Computed values

Crystal & Symmetry & System & Theory & Remark & Atomic volume [Å³ per atom] & observed \\
\hline
wittichenite-type Cu3SbS3 & - & - & r2SCAN+rVV10 & - & 18.7 & Cu3SbS3 (I-43m): volume 19.51 Å³/atom (diffraction) \\
RbKSb2S4 & C2 & +0.8% biaxial strain in the (001) plane & r2SCAN & - & 32.0 & - \\
Al3Ga3In2As8 & P3m1, #156 & ordered, space group P3m1, 40% unlike pairs & PBEsol & - & 24.1 & - \\
Mg5S4Te & I-4m2, #119 & - & PBEsol & - & 24.4 & - \\
Pd6RuV2 & C2/m, #12 & - & r2SCAN & - & 14.5 & - \\
Ca3SrGe2 & Pmc21, #26 & - & r2SCAN+D3(BJ)-ATM & - & 28.7 & - \\
LBO (LiB3O5) & Pna21 & - & RPBE & it relaxed far from the starting structure & 10.1 & volume 9.09 Å³/atom (98 K, diffraction) \\
CrRb2H5 & P4/mmm, #123 & - & r2SCAN & - & 18.1 & - \\
β-B2O3 & Cmc21 & - & r2SCAN+D3(BJ) & - & 7.4 & B2O3 (P3121): volume 9.05 Å³/atom (diffraction) \\
CaCsBrCl2 & P4/mbm, #127 & - & PBEsol & - & 32.0 & - \\
W5MoSi2 & P-4m2 & - & r2SCAN+SOC & - & 14.8 & - \\
HgZnBe2Se4 & I-4, #82 & - & PET-OMat-S (machine-learned potential) & - & 21.6 & - \\
Ga2GeSe & I-42d, #122 & at 2 GPa & MACE-MPA-0+D3(BJ) (machine-learned potential) & - & 23.0 & - \\
InZnPt6 & P4/mmm, #123 & - & r2SCAN & - & 15.5 & - \\
Pt2Zr2S2Te5Se & Cm, #8 & - & BEEF-vdW & - & 26.6 & - \\
Sc2SbS & P-6m2, #187 & - & optPBE-vdW & - & 22.3 & - \\
HoFe2B2 & I4/mmm & - & r2SCAN & - & 11.6 & - \\
Pt3BiSbSe2 & C2/m & - & r2SCAN & - & 22.1 & - \\
SbNOF6 & P-1, #2 & - & r2SCAN+rVV10 & - & 13.6 & - \\
Al4EuS7 & Pmn21, #31 & - & r2SCAN & - & 23.2 & - \\
CaMgRa2Se4 & P2/m, #10 & - & PET-MAD-S 1.6+D3(BJ) (machine-learned potential) & - & 30.5 & - \\
BaGe7P12 & R-3, #148 & - & r2SCAN & - & 21.9 & - \\
Ni4Mn2Zr3 & P-1, #2 & - & r2SCAN & - & 14.7 & - \\
Ag4Au & I4/m, #87 & at 10 GPa & PET-OMat-S (machine-learned potential) & - & 16.4 & - \\